formula & method & unit cell volume \\
\hline
BaI2 (Pnma, Z = 4, diffraction) & experiment & 506.1 Å³, or 42.18 Å³ per atom \\
CaHg2 (P6/mmm, Z = 1, cell quoted from ICSD entry 58901) & experiment & 73.9 Å³, or 24.63 Å³ per atom \\
(NPBr2)4 (P42/n, Z = 2, single crystal) & experiment & 786.2 Å³, or 24.57 Å³ per atom \\
K5Mo4O14F (C2/c, 96 atoms per cell, 293 K, diffraction) & experiment & 1596 Å³, or 16.63 Å³ per atom \\
Ni2MnGa (L21, Fm-3m, 16 atoms per cell, powder, X-ray diffraction) & experiment & 198.7 Å³, or 12.42 Å³ per atom \\
C5H11Cl3GaSe (P-1, Z = 2, 120 K, diffraction) & experiment & 534.8 Å³, or 12.73 Å³ per atom \\
Mg3Si2O5(OH)4 (lizardite 1T, P31m, 18 atoms per cell) & experiment & 178.5 Å³, or 9.92 Å³ per atom \\
Y3Fe5O12 (Ia-3d, Z = 8) & experiment & 1896 Å³, or 11.85 Å³ per atom \\
BeCo (Pm-3m, Z = 1, diffraction) & experiment & 17.7 Å³, or 8.85 Å³ per atom \\
C6H3FNO (P-1, 48 atoms per cell, 293 K, diffraction) & experiment & 523.4 Å³, or 10.90 Å³ per atom \\
BaYSi4N7 (P63mc, Z = 2, diffraction) & experiment & 307.8 Å³, or 11.84 Å³ per atom \\
Mo3Si (Cr3Si type, Pm-3n, Z = 2) & experiment & 117.1 Å³, or 14.64 Å³ per atom \\
CoCl2 (CdCl2 type, R-3m, hexagonal axes, 9 atoms per cell) & experiment & 190.1 Å³, or 21.12 Å³ per atom \\
Ta7BiO19 (P-6c2, 54 atoms per cell, diffraction) & experiment & 671.1 Å³, or 12.43 Å³ per atom \\
ZnH7C2Se3NO8 (P-1, 44 atoms per cell, 293 K, diffraction) & experiment & 472.3 Å³, or 10.74 Å³ per atom \\
MnFe2O4 (cubic spinel, Fd-3m, 56 atoms per cell) & experiment & 616.3 Å³, or 11.01 Å³ per atom \\
Si3N4 (β, P63/m, Z = 2) & experiment & 145.9 Å³, or 10.42 Å³ per atom \\
BaCeSn2S6 (Pmc21, 40 atoms per cell, 153 K, diffraction) & experiment & 958.8 Å³, or 23.97 Å³ per atom \\
Al3V (I4/mmm, Z = 2, powder X-ray diffraction) & experiment & 118.7 Å³, or 14.84 Å³ per atom \\
La2O3Mn2Se2 (tetragonal 2322 layered oxyselenide, I4/mmm, Z = 2, 300 K, powder diffraction) & experiment & 321.6 Å³, or 17.87 Å³ per atom \\
SnS2 (CdI2 type, P-3m1, Z = 1) & experiment & 67.96 Å³, or 22.65 Å³ per atom \\
BaTiO3 (hexagonal, P63/mmc, Z = 6) & experiment & 400.9 Å³, or 13.36 Å³ per atom \\
Cs2TiI6 (Fm-3m, 36 atoms per cell) & experiment & 1521 Å³, or 42.25 Å³ per atom \\
YbMo2Al4 (YbMo2Al4 type, I4/mmm, 14 atoms per cell) & experiment & 239.7 Å³, or 17.12 Å³ per atom \\
Tl2Ba2Ca2Cu3O10 (I4/mmm, 38 atoms per cell, some Tl/Ca site mixing) & experiment & 531.9 Å³, or 14.00 Å³ per atom \\
EuOs4P12 (filled skutterudite, Im-3, Z = 2) & experiment & 527.4 Å³, or 15.51 Å³ per atom \\
CeVO4 (scheelite, I41/a, Z = 4, high-pressure form) & experiment & 316 Å³, or 13.17 Å³ per atom \\
CsTiF4 (P4/nmm, 24 atoms per cell, diffraction) & experiment & 405.7 Å³, or 16.91 Å³ per atom \\
SrCr2O4 (Pmmn, Z = 4, diffraction) & experiment & 350.2 Å³, or 12.51 Å³ per atom \\
CrN (Fm-3m, Z = 4, powder, 295 K, X-ray diffraction) & experiment & 71.54 Å³, or 8.94 Å³ per atom \\
NaNiBP2O11 (P6122, Z = 6, 198 K, diffraction) & experiment & 1201 Å³, or 12.51 Å³ per atom \\
NaNbF6 (cubic, NaSbF6 type, Fm-3m, 32 atoms per cell, X-ray diffraction) & experiment & 567.7 Å³, or 17.74 Å³ per atom \\